KSi18C14O40 (P-6m2, 73 atoms per cell, 273 K, diffraction) | experimental | cell volume 1150 Å³
AgAsMg (cubic, F-43m, 12 atoms per cell) | experimental | cell volume 244 Å³
ZnV2O4 (spinel, Fd-3m, 56 atoms per cell) | experimental | cell volume 595 Å³
VO2 (rutile, P42/mnm, 6 atoms per cell, high-temperature phase, above 68 C) | experimental | cell volume 59 Å³